Computed values

| Crystal | Symmetry | System | expt. | Functional | Remark | Result |
|---|---|---|---|---|---|---|
| Sr$_{2}$AgBiO$_{6}$ | P2$_{1}$/c | - | - | r2SCAN meta-GGA | - | distance to the convex hull 46 meV per atom; atomisation energy per atom 4.26 eV per atom; crystal density 6.52 g/cm³; E$_{form}$ (SOC) -1.642 eV per atom |
| BaTeO3 | Pnma | - | BaTeO3 (P21/m): band gap 3.7 eV (powder, diffuse reflectance) | HSE06 hybrid DFT | - | computed bandgap energy 4.41 eV |
| W$_{2}$Si$_{3}$Ge | Amm2 | uniaxial strain ε = +1.2% along [100] | - | r2SCAN meta-GGA | - | lattice parameter a 4.640 Å; unit cell dimension b 4.579 Å; cell length c 7.881 Å; crystal density 10.40 g/cm³; mean nearest-neighbor separation 2.600 Å; d$_{min}$(Ge–first shell) 2.608 Å |
| BaGeSi | P21/m | - | - | a fit to the RPA's screening (on r2SCAN's bands) | - | inverse screening length 1.16 Å⁻¹ |
| LiMgIrH$_{6}$ | P-43m | - | - | r2SCAN shifted to the HSE06 gap | - | n(0) 2.07; electronic dielectric constant 4.27; RI at 589 nm 2.11; V$_{d}$ 34; direct optical absorption onset E$_{onset}$ at 1 μm⁻¹ 5.55 eV; computed energy difference ΔE (absorption onset minus band gap) 0.97 eV |
| Sr3TiSnO7 | I4mm | - | - | rigid-ion Morse (force field) | without LO-TO splitting | highest optical phonon frequency at Γ 786 1/cm |
| Zr4AuSnC2 | P-6m2 | - | - | r2SCAN meta-GGA | - | bulk modulus of elasticity 142 GPa |
| La$_{2}$CuPdO$_{6}$ | P2$_{1}$/c | - | - | r2SCAN meta-GGA | - | crystal density 7.34 g/cm³ |
| SrFeF$_{5}$ | C2/c | - | - | r2SCAN+U | - | rms displacement of F along the a axis at 298 K 0.162 Å; F rms displacement from equilibrium along b, ⟨u_b²⟩^(1/2), at 298 K 0.162 Å; 298 K rms displacement ⟨u_c²⟩^(1/2) of fluorine atoms 0.155 Å |
| SbP$_{2}$O$_{6}$F | C2/c | - | - | r2SCAN meta-GGA | - | antimony 5s occupation number per atom 1.7; normalized first moment of the occupied Sb 5s projected density of states about the VBM -5.45 eV; antimony 5p occupation number per atom 1.2; normalized first moment of the occupied Sb 5p projected density of states about the VBM -4.59 eV; phosphorus 3p occupation number per atom 1.1; normalized first moment of the occupied P 3p projected density of states about the VBM -6.38 eV |
| LiTlO$_{2}$ | I4$_{1}$/amd | - | - | r2SCAN meta-GGA | - | mean on-site interatomic force constant (IFC) for Li 25 N/m; mean on-site interatomic force constant (IFC) for Tl 229 N/m; mean on-site interatomic force constant (IFC) for O 109 N/m |
| K$_{2}$MgRuH$_{6}$ | P-3m1 | calculated at 300 K | - | r2SCAN meta-GGA | - | phonon thermal conductivity 6.6 W m⁻¹ K⁻¹; isotope-pure lattice thermal conductivity (LTC) 7.4 W m⁻¹ K⁻¹; lattice thermal conductivity at a crystallite size of 100 nm 4.9 W m⁻¹ K⁻¹; thermal diffusivity α (lattice only) 4.3 mm²/s; C$_{V}$ per unit volume 1.51 MJ/(m³ K) |
| CoNi$_{2}$Pt$_{2}$ | C2 | - | - | PBEsol+DMFT | - | maximum dynamically screened moment of a d shell in the paramagnetic state 1.410 Bohr magnetons; highest instantaneous on-site magnetic moment of the d electrons 1.847 Bohr magnetons; quasiparticle mass renormalisation 2.498 |
| MgRuNbO$_{6}$ | P4$_{2}$nm | 99Ru Mössbauer resonance | - | r2SCAN meta-GGA | - | δ(Ru) relative to metallic Ru 0.06 mm/s; ruthenium nuclear quadrupole coupling e²Qq 0.12 mm/s; EFG V$_{zz}$ (Ru) 1.53 ×10²¹ V/m²; quadrupole asymmetry parameter for ruthenium 0.76 |
| orthorhombic calcium hafnate | Pnma | (010)-oriented surface, top layer O, then Hf, from the bulk band edges | - | HSE06 hybrid DFT | - | surface electron affinity 0.88 eV |
| Ti$_{2}$Pd$_{2}$InBi | I-42d | - | - | sX-LDA | - | computed bandgap energy 0.21 eV |